Calculations on ScReGe2 (Pbam, no. 55) with DFT (r2SCAN) yield a density of states at the Fermi level with spin-orbit coupling of 0.29 per eV per atom. Calculations on Pt2Ge (P4/nmm, no. 129) with hybrid DFT (HSE06) yield a computed E_g^SOC of 0.00 eV. With DFT (r2SCAN), we obtain for MgIrZn2 (I4/mmm, no. 139) a lowest zone-center optical phonon frequency (negative if imaginary) of 123.6 cm⁻¹. Calculations on Rb2NbCl6 (Fm-3m, no. 225) with PET-MAD-S 1.6 (machine-learned potential) yield a Voigt–Reuss–Hill shear modulus of 7.55 GPa, a Young's modulus (Voigt–Reuss–Hill average) of 19.24 GPa, an elastic constant C11 of 20.29 GPa, an elastic constant C12 of 11.10 GPa, an elastic constant C44 of 10.53 GPa and an isotropic Poisson ratio (VRH) of 0.274. With DFT-PBEsol, we obtain for KCaSn2O6 (Cmmm, no. 65) a near-Fermi-level density of states (DOS, window half-width ≈ 0.2 eV) of 0.673 states/eV per atom. Calculations on Cu2MnZrS4 (Fmm2, no. 42) with SevenNet-0 (machine-learned potential) yield a formation enthalpy of -0.70 eV per atom. Calculations on a La antisite on the Pt site in BaLa2PtO5 (P4/mbm, no. 127) with r²SCAN with HSE06 band edges (remark: further charges may be stable) yield an emission linewidth at 300 K for hole capture by the 0 charge state of 0.67 eV. Calculations on Rb2CuTaSe4 (Fddd) with hybrid DFT (HSE06) yield a computed bandgap of 2.92 eV. Calculations on GdDyCu2O4 (P-3m1) with r²SCAN shifted to the HSE06 gap yield a refractive index at 589 nm (E ⊥ c) of 2.23 and a c-axis refractive index at 589 nm of 2.05. Calculations on a (11-20)-oriented surface of rosiaite-type manganese antimonate (film 10.4 angstroms in thickness) with PBEsol+DMFT yield a computed bandgap of 2.03 eV. In the lab, MnSb2O6 (P321) shows a band gap of 1.78 eV (nanostructure, photoacoustic spectroscopy). With DFT (r2SCAN), we obtain for Pb3ZrTi2O9 (Cm) a shear modulus of 38.7 GPa, an elastic modulus (E) of 101 GPa, a Poisson's ratio of 0.30, a theoretical density of 7.83 g/cc, a bulk modulus of 58.8 GPa and a universal anisotropy index A^U of 7.1. Calculations on NiIrSi2 (Pmm2, no. 25) with DFT (r2SCAN) yield a reflectance at a wavelength of 450 nm of 48 %, a reflectance at a wavelength of 550 nm of 50 %, a reflectance at a wavelength of 633 nm of 44 % and a reflectance at a wavelength of 650 nm of 44 %.